Calculated properties

At the r2SCAN+rVV10 level, C14H19BO4 (space group #4) shows an energy above hull of 155 meV/atom, a cohesive energy of 4.82 eV/atom and a density of 1.31 g/cm³.

Measurements on Ca3Mn2O7 (Cmcm) find a volume of 11.21 Å³/atom (diffraction). According to r2SCAN, Ca3Mn2O7 (space group #139) (remark: not the ground state) has a volume of 11.0 Å³ per atom.

Experimentally, C7H5IO2 (P21) has a volume of 11.98 Å³/atom (153 K, diffraction). According to rVV10, C7H5IO2 (space group #4) has a volume of 11.7 Å³ per atom.

According to r2SCAN+rVV10, GdAg3Cl6 (space group C2) has a nearest neighbours (Gd–Cl) of 2.68 Å and a nearest neighbours (Ag–Cl) of 2.70 Å.

According to r2SCAN+U, BaY2CoO5 (space group #62) has a mean Bader basin volume (Ba) of 22.8 Å³, a mean Bader basin volume (Y) of 12.1 Å³, a mean Bader basin volume (Co) of 9.8 Å³ and a mean Bader basin volume (O) of 13.5 Å³.

According to r2SCAN, Ni4SnSb12 (space group #204) has a volume of 23.3 Å³ per atom.

At the AMSET without the carriers' screening of phonons (r2SCAN's bands fitted to HSE06's, with spin-orbit coupling) level, AgGa2AsSe2 (space group #119) shows a mobility of electrons at 300 K by AMSET of 1173 cm²/(V s), a peak power factor with electrons at 300 K by AMSET of 5.1 μW/(cm K²), a Seebeck coefficient with 10¹⁹ electrons per cm³ at 300 K by AMSET of -75 μV/K, a peak figure of merit with electrons at 300 K for an assumed lattice of 0.14, a mobility of electrons at 300 K by AMSET along the second-best axis of 1314 cm²/(V s) and a rate at which polar phonons scatter electrons in the pure crystal at 300 K of 14.3 per ps.

At the r2SCAN level, Ba2Sr6IrPt (space group #225) shows a shear modulus of 12.9 GPa, a Young's modulus of 32.6 GPa, a Poisson ratio of 0.26, a density of 4.44 g/cm³, a hydrostatic bulk modulus of 22.8 GPa and a universal anisotropy index of 0.31.

According to r2SCAN+rVV10, Fm-3m ScSe(100) on Fm-3m ScS(100) has a work of separation of 0.602 J/m², a shortest distance across of 2.82 Å and a contact potential of 0.186 eV.

According to r2SCAN+U, a random substitutional alloy of Sr2V0.5Ti0.5O4 (space group #139) has a mean sizes of spin moments in atomic spheres (V) of 0.77 μB.

At the r2SCAN level, PrNiB4 (space group #139) shows a shear modulus of 150 GPa, a Young's modulus of 356 GPa, a Poisson ratio of 0.18, a density of 6.28 g/cm³, a hydrostatic bulk modulus of 187 GPa and a universal anisotropy index of 0.09.

According to r2SCAN, ZrGeO4 (zirconium germanate) (space group #109) has a lowest optical phonon at the zone centre (negative if imaginary) of 36.68 cm⁻¹.